{"formula": "NaCa2N6", "sg": "I4/mmm", "xc": "PET-MAD, harmonic (on a structure that the potential relaxed and DFT didn't)", "MLIP ratio of the top to the bottom of the first phonon gap (1 if gapless)": 3.29, "ZPE (MLIP) [meV per atom]": 71.0, "vibrational contribution to the entropy at T = 298 K (ML potential) [J/(mol K)]": 200.7, "constant-volume heat capacity CV at 298 K (MLIP, harmonic approximation) [J/(mol K)]": 177.3}
{"formula": "zinc-blende InP", "xc": "DFT-PBE", "orientation-averaged linear thermal expansion coefficient αL(300 K) [ppm/K]": 5.655, "Grüneisen parameter at 300 K": 0.706, "heat capacity at 300 K under constant pressure [J/(mol K)]": 45.68, "S_298.15 [J/(mol K)]": 65.56, "observed": "linear thermal expansion coefficient 4.75 10⁻⁶/K (cubic, single crystal, 300 K), Grüneisen parameter 0.6 (high-temperature value, thermal expansion), heat capacity 47 J/(mol K) (300 K, calorimetry), standard entropy 14.28 cal/(mol K) (298 K)"}
{"formula": "Cs2BaTe2", "sg": "P-3m1", "case": "element: Ba", "xc": "r2SCAN+rVV10, harmonic", "ratio of the frequencies just above and just below the lowest phonon gap in r2SCAN (1 for a gapless spectrum)": 1, "DFT-r2SCAN zero point energy [meV per atom]": 12.4, "r2SCAN vibrational entropy at 298 K [J/(mol K)]": 277.5, "r2SCAN harmonic phonon heat capacity at 298 K [J/(mol K)]": 123.5, "mean vibration frequency of barium atoms with the r²SCAN meta-GGA [cm^-1]": 67, "single-axis r.m.s. atomic displacement √⟨u²⟩ of Ba at T = 298 K (r2SCAN with van der Waals correction) [Å]": 0.143}
{"formula": "Ba2PI", "sg": "R-3m", "xc": "r2SCAN+rVV10, harmonic", "highest lattice vibrational frequency from the r2SCAN meta-GGA [cm^-1]": 248, "largest imaginary phonon frequency (r2SCAN, given as negative, 0 if none) [cm^-1]": 0, "frequency of the lowest-lying optic mode at the Brillouin-zone centre from r2SCAN with van der Waals interactions (negative when imaginary) [cm^-1]": 61, "r2SCAN harmonic phonon heat capacity at 298 K [J/(mol K)]": 97.2, "mean vibration frequency of barium atoms with the r²SCAN meta-GGA [cm^-1]": 83, "single-axis r.m.s. atomic displacement √⟨u²⟩ of Ba at T = 298 K (r2SCAN with van der Waals correction) [Å]": 0.114}
{"formula": "YAl2C2", "sg": "P-3m1", "xc": "r2SCAN, quasi-harmonic to first order, at constant pressure, with the electrons' part, if any", "Cp(300 K) from r2SCAN [J/(mol K)]": 94.0}
{"formula": "CaLaTc4Si4", "sg": "P4/mmm", "xc": "PBEsol, quasi-harmonic to first order, at constant pressure, with the electrons' part, if any", "PBEsol specific heat at constant pressure at 300 K [J/(mol K)]": 230}
{"formula": "Ba2Au17", "sg": "R-3m", "xc": "a learned potential, quasi-harmonic to first order, at constant pressure, on a structure that the potential relaxed and DFT didn't", "heat capacity at constant pressure at 300 K by a learned potential [J/(mol K)]": 481}
{"formula": "NaZnNi2O4", "sg": "C2/m", "xc": "r2SCAN, harmonic, at constant volume", "r2SCAN harmonic phonon heat capacity at 298 K [J/(mol K)]": 160.0}
{"formula": "LiPd2Ga3", "sg": "P-3m1", "xc": "a learned potential, quasi-harmonic to first order, at constant pressure, on a structure that the potential relaxed and DFT didn't", "heat capacity at constant pressure at 300 K by a learned potential [J/(mol K)]": 145.2}
{"formula": "Lu3AlO6", "sg": "R-3", "xc": "r2SCAN, harmonic, at constant volume", "r2SCAN harmonic phonon heat capacity at 298 K [J/(mol K)]": 192}
{"formula": "wurtzite CdS", "xc": "PET-OMAD-S (machine-learned potential)", "lowest zone-center optical phonon frequency (negative if imaginary) [cm^-1]": 41.04, "orientation-averaged linear thermal expansion coefficient αL(300 K) [ppm/K]": 3.800, "Grüneisen parameter at 300 K": 0.441, "heat capacity at 300 K under constant pressure [J/(mol K)]": 46.42, "S_298.15 [J/(mol K)]": 73.06, "observed": "linear thermal expansion coefficient 4 10⁻⁶/K (hexagonal, 300 K), Grüneisen parameter 0.61 (298 K), heat capacity 48.7 J/(mol K) (298 K), standard entropy 70 J/(mol K) (298 K)"}
{"formula": "CaTa4H5", "sg": "I-4m2", "case": "element: H", "xc": "PET-MAD, harmonic (on a structure that the potential relaxed and DFT didn't)", "MLIP ratio of the top to the bottom of the first phonon gap (1 if gapless)": 3.33, "ZPE (MLIP) [meV per atom]": 121.3, "vibrational contribution to the entropy at T = 298 K (ML potential) [J/(mol K)]": 180, "constant-volume heat capacity CV at 298 K (MLIP, harmonic approximation) [J/(mol K)]": 135, "H phonon band center (MLIP) [cm^-1]": 1151}
{"formula": "Li7Mn2O6F3", "sg": "P-31m", "xc": "a learned potential, quasi-harmonic to first order, at constant pressure, on a structure that the potential relaxed and DFT didn't", "heat capacity at constant pressure at 300 K by a learned potential [J/(mol K)]": 347}
{"formula": "ordered Rb0.8Li0.2Cl", "sg": "P4/m", "case": "element: Li", "xc": "PBEsol, harmonic", "PBEsol first phonon gap edge ratio (upper/lower, 1 if gapless)": 1.07, "ZPE (PBEsol) [meV per atom]": 20.6, "S_vib (298 K, PBEsol) [J/(mol K)]": 88.6, "vibrational heat capacity at 298 K from PBEsol harmonic phonon calculations [J/(mol K)]": 48.4, "mean vibration frequency ⟨ω⟩ of lithium atoms with the PBEsol functional [cm^-1]": 237, "DFT-PBEsol per-axis ⟨u²⟩^(1/2) of Li at T = 298 K [Å]": 0.183}
{"formula": "SrMg2Bi2", "sg": "P-3m1", "xc": "r2SCAN+rVV10, harmonic, at constant volume", "r2SCAN harmonic phonon heat capacity at 298 K [J/(mol K)]": 119.5}
{"formula": "BiSbBr2", "sg": "C2/m", "xc": "r2SCAN+D4, harmonic", "ratio of the frequencies just above and just below the lowest phonon gap in r2SCAN (1 for a gapless spectrum)": 1, "DFT-r2SCAN zero point energy [meV per atom]": 17.4, "r2SCAN vibrational entropy at 298 K [J/(mol K)]": 195.6, "r2SCAN harmonic phonon heat capacity at 298 K [J/(mol K)]": 97.6}
{"formula": "w-BN", "sg": "P63mc", "case": "at 16 GPa", "xc": "PET-OMAD-S (machine-learned potential)", "S_298.15 [J/(mol K)]": 6.846, "observed": "BN (phase not stated) at ambient pressure: standard entropy 14.81 J/(mol K) (298.15 K)"}
{"formula": "γ-LiFeO2", "sg": "I41/amd", "xc": "harmonic phonons (r2SCAN+U, with PBE+U's Born charges)", "ω_upper/ω_lower of the lowest-lying phonon gap (r2SCAN+U, 1 if none)": 1, "zero-point vibrational energy (ZPVE) calculated with r2SCAN+U [meV per atom]": 67.3, "r2SCAN+U vibrational entropy S_vib at 298 K [J/(mol K)]": 66.8, "harmonic isochoric heat capacity at 298 K from r2SCAN with a Hubbard U correction [J/(mol K)]": 76.4, "observed": "LiFeO2 (alloy, Fm-3m): standard entropy 75.32 J/(mol K) (298.15 K, National Bureau of Standards selected value); LiFeO2 (phase not stated): heat capacity 82.64 J/(mol K) (296.01 K)"}
{"formula": "Ca2Al2(B2O5)(BO3)2", "sg": "P-1", "xc": "r2SCAN, harmonic, at constant volume", "r2SCAN harmonic phonon heat capacity at 298 K [J/(mol K)]": 287}
{"formula": "rock-salt NaF", "xc": "DFT-PBE", "orientation-averaged linear thermal expansion coefficient αL(300 K) [ppm/K]": 33.40, "Grüneisen parameter at 300 K": 1.574, "heat capacity at 300 K under constant pressure [J/(mol K)]": 47.66, "S_298.15 [J/(mol K)]": 53.12, "observed": "linear thermal expansion coefficient 32.5 10⁻⁶/K (NaCl structure, 300 K, X-ray), Grüneisen parameter 1.51 (NaCl structure, from thermal data), heat capacity 46.8 J/(mol K) (298 K), standard entropy 51 J/(mol K) (cubic, 298 K)"}
{"formula": "Li4Ni3FeO8", "sg": "P-1", "xc": "r2SCAN+U, harmonic", "ω_upper/ω_lower of the lowest-lying phonon gap (r2SCAN+U, 1 if none)": 1, "zero-point vibrational energy (ZPVE) calculated with r2SCAN+U [meV per atom]": 69.2, "r2SCAN+U vibrational entropy S_vib at 298 K [J/(mol K)]": 253}
{"formula": "Sr2Ti2O5", "sg": "P4/mmm", "xc": "PBEsol, harmonic", "PBEsol first phonon gap edge ratio (upper/lower, 1 if gapless)": 1, "ZPE (PBEsol) [meV per atom]": 55.8, "S_vib (298 K, PBEsol) [J/(mol K)]": 206.1}
{"formula": "rock-salt TiC", "sg": "Fm-3m", "xc": "DFT-PBEsol", "orientation-averaged linear thermal expansion coefficient αL(300 K) [ppm/K]": 5.564, "Grüneisen parameter at 300 K": 1.565, "heat capacity at 300 K under constant pressure [J/(mol K)]": 34.16, "S_298.15 [J/(mol K)]": 23.80, "observed": "linear thermal expansion coefficient 7.2 10⁻⁶/K (cubic, ceramic, approximate), heat capacity 33.4 J/(mol K) (294.9 K, corrected for impurities), standard entropy 24.23 J/(mol K) (298 K)"}
{"formula": "Bi2O2Se", "sg": "I4/mmm", "xc": "PBEsol, harmonic", "upper-to-lower edge frequency ratio of the lowest phonon band gap (PBEsol, 1 if no gap)": 1.53, "ZPE (PBEsol) [meV per atom]": 37.1, "S_vib (298 K, PBEsol) [J/(mol K)]": 173.5, "vibrational heat capacity at 298 K from PBEsol harmonic phonon calculations [J/(mol K)]": 112.0, "observed": "standard entropy 179.9 J/(mol K) (298 K, temperature dependence of measured decomposition pressure)"}